Simulation summary

Compound & Symmetry & System & Theory & Remark & Result & lab value \\
\hline
GaInS₃ & No. 169 & - & HSE06 & - & theoretical smallest direct gap 3.22 eV & band gap = 2.73 eV (imaging spectroscopic ellipsometry) \\
Sb3AsSe6 & P21/m & (10-2) surface, ending in Se over Se and SbAsSe3, from the bulk band edges & HSE06 & - & surface electron affinity (EA) 4.64 eV & - \\
AgAuLa & No. 187 & - & r²SCAN & - & La 5d electron count per atom (filled states) 2.2; occupied La 5d band center relative to the Fermi level -2.40 eV; La 4f electron count per atom (filled states) 0.2; occupied La 4f band center relative to the Fermi level -2.05 eV; Ag 4d electron count per atom (filled states) 9.8; occupied Ag 4d band center relative to the Fermi level -5.09 eV & - \\
K₃O₈P₂Tb & No. 11 & evaluated at temperature T = 300 K & r²SCAN & - & frequency at which the normalised accumulated lattice thermal conductivity for 100 nm crystallites reaches 50% 56 1/cm; frequency at which the normalised accumulated lattice thermal conductivity for 100 nm crystallites reaches 90% 199 1/cm & - \\
Al₈Au₄LaSi & No. 99 & - & r²SCAN & - & elastic constant C11 179 GPa; elastic constant C12 69.7 GPa; elastic constant C13 84.2 GPa; elastic constant C33 171 GPa; elastic constant C44 64.7 GPa; elastic constant C66 40.3 GPa & - \\
CS₃Tl₂ & No. 15 & - & r²SCAN+rVV10 & - & average Tl Bader charge 0.62 e; average C Bader charge -0.59 e; average S Bader charge -0.22 e & - \\
AlBaGaZn₂ & No. 107 & - & r²SCAN & - & elastic constant C11 105 GPa; elastic constant C12 15.0 GPa; elastic constant C13 38.4 GPa; elastic constant C33 81.8 GPa; elastic constant C44 40.8 GPa; elastic constant C66 28.2 GPa & - \\
Ba2MnSnSe5 & Cmc21 & - & r²SCAN+rVV10 & - & magnetic moment 0.00 μB per atom & - \\
CrFeIr2 & Pmmm & +2% biaxial strain in the (001) plane & PBEsol+DMFT & - & maximum long-time d-shell magnetic moment in the paramagnetic phase 1.573 μB; largest unscreened (instantaneous) d-shell local moment 2.300 μB; quasiparticle mass enhancement 1/Z 2.445 & - \\
AgSbTe & C2/m & - & r²SCAN+rVV10 & - & bulk modulus K 36 GPa & - \\
AuGeSb & No. 216 & +3% uniaxial strain parallel to [110] & HSE06 & - & density of states N(E) averaged over approximately EF ± 0.2 eV 0.197 states/eV per atom; ⟨vF⟩ 8.903 10⁵ m/s & - \\
Cs₄HoPm₃S₈ & No. 166 & - & r²SCAN+rVV10 & - & conduction-band density-of-states effective mass 1.0 m_e; effective density of states in the conduction band at room temperature 2.7e+19 per cm³; energy difference between the first and second conduction bands 0.00 eV; hole effective mass mh* 0.97 m_e; hole density-of-states effective mass 1.9 m_e; effective density of states for holes at room temperature 6.7e+19 per cm³ & - \\
GaCrSe3 & P21/m & - & r²SCAN+rVV10 & - & electron effective mass along the b axis 1.2 m_e; electron effective mass in a direction tilted 2 degrees from the a axis 1.3 m_e; me* at 2° from the ab-plane normal 18 m_e & - \\
Mg6PdAu & I4/mmm & - & r²SCAN & - & ηQ(Pd) 0.00 & - \\
Cs2ReBr4Cl2 & C2/m & - & HSE06 & - & theoretical band-gap energy 2.89 eV & - \\
BNi₃P₂W₃ & No. 189 & - & r²SCAN & - & Ni d-band centre (occupied states only) -2.91 eV & - \\
Ba3Mg2 & P4/mmm & (101) surface, 16.8 Å film & LDA & - & density of states N(E) averaged over approximately EF ± 0.2 eV 0.983 states/eV per atom & - \\
Ba₂O₆PtY & No. 225 & - & r²SCAN & - & Im ε_inter at ħω = 0.5 eV 1.6; Im ε_inter at ħω = 0.75 eV 0.38; Im ε_inter at ħω = 1 eV 0.30; Im ε_inter at ħω = 1.25 eV 0.51; Im ε_inter at ħω = 1.5 eV 1.5; Im ε_inter at ħω = 2 eV 0.99 & - \\
AsBaFe₂P & No. 107 & -0.75% uniaxial strain parallel to [100] & PET-OMat-S (machine-learned potential) & - & lowest ω_opt(Γ) (< 0 if imaginary) 89.16 1/cm & - \\
non-crystalline SiBN:H (5 at.% Si, 60 at.% B, 27 at.% N and 8 at.% H, 2.475 g/cm3) & - & - & r²SCAN+rVV10 & a learned potential made the glass; this method failed its lab check; its conductivities tend to be low & κAF at room temperature 1.42 W m-1 K-1; thermal diffusivity coefficient at room temperature 0.608 mm²/s & - \\
CsBe2ScF8 & R-3 & - & r²SCAN shifted to the HSE06 gap & - & threshold energy for direct absorption of 1 per micrometer 8.55 eV; theoretical optical absorption onset relative to Eg 0.01 eV; threshold energy for direct absorption of 10 per micrometer 9.57 eV; direct optical absorption coefficient α at λ = 589 nm 0.00 per μm; ideal solar cell efficiency for a 0.5 μm thick absorber with direct absorption only 0.0 % & - \\
BaGeO₆Te & No. 188 & Al_Ge defect, at the defect's most favorable μ limit & r²SCAN with HSE06 band edges & further charges may be stable & formation energy (charge +1, Fermi level at VBM) 1.43 eV; formation energy (charge 0, Fermi level at VBM) 1.08 eV; formation energy (charge -1, Fermi level at VBM) 2.90 eV & - \\
1L-scandium oxybromide/1L-hafnium diselenide & - & - & r²SCAN+rVV10 & - & Eb 10.7 meV Å⁻²; interface spacing 3.47 Å; interfacial dipole step ΔV -0.0624 eV & - \\
Cr₂F₁₂Zn & No. 2 & - & r²SCAN+U+rVV10 & - & in-plane hole effective mass m*h,∥ 22 m_e; hole density-of-states effective mass 13 m_e; effective density of states for holes at room temperature 1.2e+21 per cm³; separation of the two highest valence bands in the VBM spin channel 0.01 eV; energy offset to the valence-band maximum of the other spin channel 0.82 eV & - \\